First-principles data

We ran HSE06+D3 on the niobium ruthenium antimonide NbRuSb in F-43m and found that its calculated direct band gap is 2.30 eV, its crystal density is 9.47 g/cm3 and its energy relative to competing phases is -180 meV/atom.

When mercurous oxide in C2/c is calculated with HSE, the calculated direct band gap is 1.75 eV.

When the rubidium silver mercury telluride RbAgHgTe<sub>2</sub> in Pnma is calculated with HSE, the calculated direct band gap is 0.62 eV.

When Ca<sub>2</sub>H<sub>2</sub>Te in P-3m1 is calculated with r²SCAN, the calculated direct band gap is 2.29 eV.

We ran r2SCAN+rVV10 on bismuth selenide bromide in Pnma and found that its calculated direct band gap is 1.89 eV. In the lab, BiSeBr (Pnma) shows a smallest direct gap of 1.54 eV (film, room-temperature photoluminescence peak).

When CaSnO3 in R-3 is calculated with HSE, the calculated direct band gap is 5.07 eV.

We ran HSEsol on tetragonal silver tetraiodomercurate(II) and found that its calculated direct band gap is 2.20 eV, its crystal density is 5.95 g/cm3 and its energy relative to competing phases is -5 meV/atom. In the lab, it shows a density of 6.1 g/cm³ (298 K). In the lab, Ag2HgI4 (I-4) shows a band gap of 2.45 eV (nanostructure, diffuse reflectance).

We ran HSE on dreyerite (bismuth orthovanadate) and found that its calculated direct band gap is 3.67 eV.

When the barium zinc aluminum iodide BaZnAlI<sub>7</sub> in P1 is calculated with HSE, the calculated direct band gap is 4.14 eV and the calculated SOC-corrected band gap is 3.89 eV.

We ran r²SCAN on Cs2Te in Pnma and found that its calculated direct band gap is 2.29 eV. In experiments on it, the band gap is 3.3 eV.

When Bi(TeO<sub>3</sub>)F in P2<sub>1</sub>/m is calculated with HSE, the calculated direct band gap is 4.60 eV.

We ran HSE06+D3 on the strontium cadmium iodide SrCdI<sub>3</sub> in R-3 and found that its calculated direct band gap is 2.39 eV, its crystal density is 4.87 g/cm3 and its energy relative to competing phases is 127 meV/atom.

We ran HSE on BaS in Pm-3m and found that its calculated direct band gap is 2.55 eV. In experiments on BaS (phase not stated), the smallest direct gap is 3.94 eV (2 K, at X).

We ran HSE on Lu<sub>4</sub>B<sub>2</sub>O<sub>9</sub> in P2<sub>1</sub>/c and found that its calculated direct band gap is 6.10 eV, its crystal density is 7.93 g/cm3 and its energy relative to competing phases is 46 meV/atom.

When the cesium manganese oxide CsMn<sub>3</sub>O<sub>6</sub> in Cm is calculated with r2SCAN+U, the calculated direct band gap is 1.38 eV.

We ran r²SCAN on the strontium cobalt nitride SrCoN in Cmcm and found that its calculated direct band gap is 0.34 eV.